First-principles data

According to r²SCAN, Mg3ZrAu2 in Pmc21 has an elastic stiffness C11 of 142 GPa, an elastic stiffness C12 of 64.5 GPa, an elastic stiffness C13 of 69.2 GPa, an elastic stiffness C22 of 133 GPa, an elastic stiffness C23 of 45.8 GPa and an elastic stiffness C33 of 28.5 GPa.
According to r²SCAN, MgCdS2 in P1 has an elastic stiffness C24 of 2.0 GPa, an elastic stiffness C25 of 3.6 GPa, an elastic stiffness C26 of 1.5 GPa, an elastic stiffness C34 of 1.9 GPa, an elastic stiffness C35 of -5.9 GPa and an elastic stiffness C36 of 2.2 GPa.
According to r²SCAN, La4In3Sn in Pmm2 has an elastic stiffness C11 of 88.7 GPa, an elastic stiffness C12 of 39.5 GPa, an elastic stiffness C13 of 26.8 GPa, an elastic stiffness C22 of 74.8 GPa, an elastic stiffness C23 of 34.7 GPa and an elastic stiffness C33 of 94.9 GPa.
At the r²SCAN level, Hf2TiNi2Pd2As4 in Pm shows an elastic stiffness C44 of 70.7 GPa, an elastic stiffness C55 of 62.5 GPa, an elastic stiffness C66 of 74.2 GPa, an elastic stiffness C15 of -2.4 GPa, an elastic stiffness C25 of 2.4 GPa and an elastic stiffness C35 of -9.1 GPa.
At the r²SCAN level, CaPt6Al12 in R-3m shows an elastic stiffness C11 of 214 GPa, an elastic stiffness C12 of 84.6 GPa, an elastic stiffness C13 of 75.8 GPa, an elastic stiffness C33 of 231 GPa, an elastic stiffness C44 of 74.1 GPa and an elastic stiffness C14 of -15.3 GPa.
According to r2SCAN+rVV10, Sr2TeS in P6_3/mmc has an elastic stiffness C11 of 75.3 GPa, an elastic stiffness C12 of 27.4 GPa, an elastic stiffness C13 of 28.0 GPa, an elastic stiffness C33 of 79.5 GPa and an elastic stiffness C44 of 35.3 GPa.
According to r²SCAN, ScMg6Zr in P4/mmm has an elastic stiffness C11 of 68.2 GPa, an elastic stiffness C12 of 39.7 GPa, an elastic stiffness C13 of 42.8 GPa, an elastic stiffness C33 of 64.2 GPa, an elastic stiffness C44 of 51.5 GPa and an elastic stiffness C66 of 48.5 GPa.
According to r²SCAN, Zr2TaGe2 in P4/mbm has an elastic stiffness C11 of 300 GPa, an elastic stiffness C12 of 93.8 GPa, an elastic stiffness C13 of 98.4 GPa, an elastic stiffness C33 of 232 GPa, an elastic stiffness C44 of 117 GPa and an elastic stiffness C66 of 95.3 GPa.
At the r²SCAN level, Sr5Zr3F22 in P2_12_12 shows an elastic stiffness C11 of 152 GPa, an elastic stiffness C12 of 55.7 GPa, an elastic stiffness C13 of 60.7 GPa, an elastic stiffness C22 of 117 GPa, an elastic stiffness C23 of 61.8 GPa and an elastic stiffness C33 of 94.0 GPa.
At the r²SCAN level, CeIr2B2 in Fddd shows an elastic stiffness C44 of 47.7 GPa, an elastic stiffness C55 of 99.1 GPa and an elastic stiffness C66 of 62.0 GPa.
According to r²SCAN, K3CoO2 in Pnma has an elastic stiffness C11 of 46.7 GPa, an elastic stiffness C12 of 22.0 GPa, an elastic stiffness C13 of 26.2 GPa, an elastic stiffness C22 of 39.7 GPa, an elastic stiffness C23 of 21.5 GPa and an elastic stiffness C33 of 39.9 GPa.
At the r²SCAN level, Sc3Au2Zn in P4/mmm shows an elastic stiffness C11 of 140 GPa, an elastic stiffness C12 of 85.2 GPa, an elastic stiffness C13 of 83.2 GPa, an elastic stiffness C33 of 136 GPa, an elastic stiffness C44 of 59.1 GPa and an elastic stiffness C66 of 63.5 GPa.
According to r²SCAN, CaRh6Ge3Si in P-6m2 has an elastic stiffness C11 of 296 GPa, an elastic stiffness C12 of 128 GPa, an elastic stiffness C13 of 149 GPa, an elastic stiffness C33 of 268 GPa and an elastic stiffness C44 of 102 GPa.
According to r²SCAN, Mg5Ag4Zn2 in P-1 has an elastic stiffness C24 of 14.9 GPa, an elastic stiffness C25 of -0.2 GPa, an elastic stiffness C26 of -0.3 GPa, an elastic stiffness C34 of -29.1 GPa, an elastic stiffness C35 of 0.6 GPa and an elastic stiffness C36 of -0.3 GPa.
At the r2SCAN+rVV10 level, La6As3TeSe2 in C2/m shows an elastic stiffness C46 of -10.8 GPa.
At the r²SCAN level, CaBi2RuO6 in C2 shows an elastic stiffness C46 of -26.9 GPa.
At the r²SCAN level, moissanite-6H (silicon carbide) shows an elastic stiffness C11 of 524 GPa, an elastic stiffness C12 of 110 GPa, an elastic stiffness C13 of 51.9 GPa, an elastic stiffness C33 of 576 GPa and an elastic stiffness C44 of 175 GPa. In experiments on it, the C11 is 500 GPa (6H, single crystal, 298 K, mixed polytype specimen, predominantly 6H), the C12 is 111 GPa (6-layer polytype, single crystal, 300 K), the C13 is 52 GPa (6H), the C33 is 553 GPa (6H) and the C44 is 163 GPa (6H).
According to r²SCAN, Tb3GaO6 in Cmc2_1 has an elastic stiffness C11 of 267 GPa, an elastic stiffness C12 of 86.1 GPa, an elastic stiffness C13 of 97.6 GPa, an elastic stiffness C22 of 255 GPa, an elastic stiffness C23 of 96.3 GPa and an elastic stiffness C33 of 311 GPa.
According to r²SCAN, Y3Cu4Ga2 in C2/m has an elastic stiffness C44 of 41.3 GPa, an elastic stiffness C55 of 29.9 GPa, an elastic stiffness C66 of 37.9 GPa, an elastic stiffness C15 of -8.7 GPa, an elastic stiffness C25 of -9.1 GPa and an elastic stiffness C35 of -19.8 GPa.
At the r2SCAN+rVV10 level, Pt2SbTe in R3m shows an elastic stiffness C11 of 114 GPa, an elastic stiffness C12 of 75.7 GPa, an elastic stiffness C13 of 51.9 GPa, an elastic stiffness C33 of 85.2 GPa, an elastic stiffness C44 of 23.4 GPa and an elastic stiffness C14 of 5.7 GPa.
According to r²SCAN, HfZn3 in Cmcm has an elastic stiffness C11 of 124 GPa, an elastic stiffness C12 of 108 GPa, an elastic stiffness C13 of 92.6 GPa, an elastic stiffness C22 of 197 GPa, an elastic stiffness C23 of 57.6 GPa and an elastic stiffness C33 of 209 GPa.
According to r2SCAN+rVV10, Ag2GaSnTe4 in Fmm2 has an elastic stiffness C11 of 47.2 GPa, an elastic stiffness C12 of 34.9 GPa, an elastic stiffness C13 of 29.2 GPa, an elastic stiffness C22 of 73.5 GPa, an elastic stiffness C23 of 45.9 GPa and an elastic stiffness C33 of 46.3 GPa.
At the r2SCAN+rVV10 level, Y4Sb2TeSe in P2/m shows an elastic stiffness C44 of 59.6 GPa, an elastic stiffness C55 of 60.0 GPa, an elastic stiffness C66 of 43.3 GPa, an elastic stiffness C15 of -24.5 GPa, an elastic stiffness C25 of 22.7 GPa and an elastic stiffness C35 of -0.1 GPa.
At the r²SCAN level, LaRuAsF in P4/nmm shows an elastic stiffness C11 of 211 GPa, an elastic stiffness C12 of 80.8 GPa, an elastic stiffness C13 of 92.4 GPa, an elastic stiffness C33 of 127 GPa, an elastic stiffness C44 of 62.3 GPa and an elastic stiffness C66 of 82.6 GPa.